Simulation summary

| Compound | Symmetry | Case | measured | Method | Remark | Result |
|---|---|---|---|---|---|---|
| BaCl2 | P-62m | - | - | r²SCAN+rVV10 | - | shortest Ba–Cl bond length 3.04 angstrom |
| monoclinic HfS$_{3}$(001) with a WC-type ZrTe(10$\bar{1}$0) overlayer | - | - | - | r²SCAN+rVV10 | this method failed a lab check: work of separation | interfacial work of separation 0.27 J m⁻² |
| ZrS2 | R-3m | - | - | r²SCAN+rVV10 | - | Pugh ratio (K/G) 1.87; longitudinal speed of sound 4.11 km/s; speed of sound (transverse waves) 2.30 km/s; average sound velocity 2.56 km/s; Debye temperature 266 K; minimum phonon thermal conductivity 0.59 W/m-K |
| Ge$_{3}$C | - | (11$\bar{2}$0) slab, parent-cubic {110} orientation, with a thickness of about 7 Å | - | r²SCAN | - | E$_{vac}$ − E$_{F}$ 4.60 eV |
| Rb$_{2}$NaPaS$_{4}$ | P2/m | - | - | r²SCAN+rVV10 | - | ΔE(VB1–VB2) 0.18 eV |
| C22H14Cl2O | Pc | - | - | r²SCAN+rVV10 | - | zz component of the O electric-field-gradient tensor in its principal axis system -21.0 ×10²¹ V/m²; (V$_{xx}$ − V$_{yy}$)/V$_{zz}$ at the O site 0.24; abs(C$_{Q}$) for O 13.0 MHz; highest ν$_{NQR}$(O) 3.86 MHz |
| Bi$_{2}$Si$_{3}$O$_{9}$ | P6$_{3}$/m | electron carriers | - | HSE06 + spin-orbit coupling | - | thermopower at 600 K for a doping level of 1e+18 cm⁻³ -646 μV K⁻¹; thermopower at 600 K for a doping level of 1e+19 cm⁻³ -448 μV K⁻¹; thermopower at 600 K for a doping level of 1e+20 cm⁻³ -255 μV K⁻¹; thermopower at 600 K for a doping level of 1e+21 cm⁻³ -94 μV K⁻¹ |
| Ca$_{2}$HfH$_{8}$ | Imm2 | - | - | r²SCAN | - | volume 9.4 Å³ per atom |
| TaVW6 | P4/mmm | - | - | r²SCAN | - | bulk modulus B$_{0}$ 291 GPa |
| ZrCo2P2 | I4/mmm | - | - | r²SCAN | - | bulk modulus B$_{0}$ 205 GPa |
| cubic GaAs(100) with a trigonal MgBe$_{2}$N$_{2}$(10$\bar{1}$1) overlayer | - | - | - | r²SCAN+rVV10 | - | interfacial work of separation 0.639 J m⁻²; minimum interfacial distance 2.12 angstrom; interfacial dipole shift -1.50 eV |
| Cd$_{3}$ZnCl$_{8}$ | R$\bar{3}$m | - | - | r²SCAN+rVV10 | - | ⟨V$_{Bader}$⟩(Cd) 15.7 Å^3; ⟨V$_{Bader}$⟩(Zn) 10.5 Å^3; ⟨V$_{Bader}$⟩(Cl) 28.3 Å^3 |
| NiCoVS$_{4}$ | Imma | - | - | r²SCAN | - | volume 15.4 Å³ per atom |
| Cs$_{2}$HgZn$_{2}$Br$_{6}$ | P$\bar{1}$ | - | - | r²SCAN+rVV10 | - | energy above hull (E$_{hull}$) 56 meV per atom; atomisation energy per atom 2.61 eV per atom; mass density 4.43 g/cc; ΔH$_{f}$ (incl. SOC) -1.280 eV per atom |
| MgNiO2 | I41/amd | -1% biaxial strain in the (001) plane | - | HSE06 | not the ground state | lattice strain perpendicular to the (001) planes 0.653 % |
| Sr2AuGe3 | C2/m | - | - | r²SCAN | - | net spin moment 0.00 μB per atom |
| CuC$_{3}$N$_{2}$H$_{4}$Cl$_{3}$ | P$\bar{1}$ | - | - | r²SCAN+rVV10 | - | shortest N–H bond length 1.03 angstrom; shortest C–H bond length 1.08 angstrom; nearest-neighbour C–C distance 1.40 angstrom; shortest H–Cl bond length 2.08 angstrom; shortest Cu–Cl bond length 2.25 angstrom |
| SrNbF$_{6}$ | R$\bar{3}$m | - | - | r²SCAN | - | m$_{e}$* in the ab plane 7.6 m_e; electron effective mass along c 8.2 m_e |
| amorphous 50.5ZnO-27.4HfO$_{2}$-16.8SnO$_{2}$-5.3Ga$_{2}$O$_{3}$ (mol%) | - | - | - | r²SCAN with HSE06's shift | a learned potential made the glass | refractive index at 633 nm 2.014 |
| C40 NbSi2 | P6422 | - | - | r²SCAN | - | nearest-neighbour Si–Si distance 2.56 angstrom; shortest Nb–Si bond length 2.61 angstrom |
| tapiolite-(Mn) (MnTa$_{2}$O$_{6}$) | - | - | MnTa2O6 (Pbcn): volume = 11.71 Å³/atom (diffraction) | PBE0 | - | volume 11.8 Å³ per atom |
| D022 TaPd$_{3}$ | I4/mmm | - | volume = 15.01 Å³/atom (diffraction) | r²SCAN+rVV10 | - | volume 15.0 Å³ per atom |
| ZnAl2Te4 | I-4 | at 600 K | - | r²SCAN+rVV10 | - | cubic-to-harmonic force ratio in percent at classical thermal displacements 26; 100 × τ$_{4ph}$⁻¹/τ$_{total}$⁻¹ for heat-carrying modes 15; percentage of lattice thermal conductivity from wave-like tunnelling 2 |
| PtZn2Ga | P63/mmc | - | - | r²SCAN | - | absorptive part of the interband relative permittivity at 0.5 eV 32; absorptive part of the interband relative permittivity at 0.75 eV 19; absorptive part of the interband relative permittivity at 1 eV 11; absorptive part of the interband relative permittivity at 1.25 eV 5.9; absorptive part of the interband relative permittivity at 1.5 eV 7.0; absorptive part of the interband relative permittivity at 2 eV 15 |
| ZnSiF$_{6}$ | R$\bar{3}$ | - | - | r²SCAN | - | second-order elastic constant C$_{15}$ -11.8 GPa |
| SrZn$_{2}$Ga | Amm2 | - | - | r²SCAN | - | spectral position of the reflectivity minimum 550 nm; minimum reflectance of the dip 54 % |
| Cmcm HfSi2(010) on P4mm BaTiO3(100) | - | - | - | r²SCAN+rVV10 | this method failed a lab check: work of separation | interfacial work of separation 2.28 J m⁻² |
| delafossite CuScO$_{2}$ | R$\bar{3}$m | temperature: 300 K | - | r²SCAN | - | phonon frequency at which cumulative κ$_{lat}$ reaches 50% of the total 68 cm-1; phonon frequency at which cumulative κ$_{lat}$ reaches 90% of the total 238 cm-1 |
| K$_{2}$In$_{2}$Sb$_{2}$O | C2/m | - | - | r²SCAN+rVV10 | - | b-axis hole effective mass 0.16 m_e; effective hole mass along a direction tilted 7° from the c axis 1.9 m_e; hole mass 7° off the bc-plane normal 9.1 m_e |
| YRhSi$_{2}$ | Cmcm | - | - | r²SCAN+rVV10 | - | volume 17.5 Å³ per atom |
| CaSnO3 | R-3 | - | - | r²SCAN | - | S$_{11}$ + S$_{12}$ at 0 K 3.27 1/TPa; elastic compliance constant s$_{13}$ at T = 0 K -1.41 1/TPa; elastic compliance constant s$_{33}$ at T = 0 K 6.76 1/TPa |
| Rh5Sb | Cmmm | - | - | r²SCAN | - | real part of the dielectric function at 633 nm -14; dielectric loss factor ε″ at 633 nm wavelength 30 |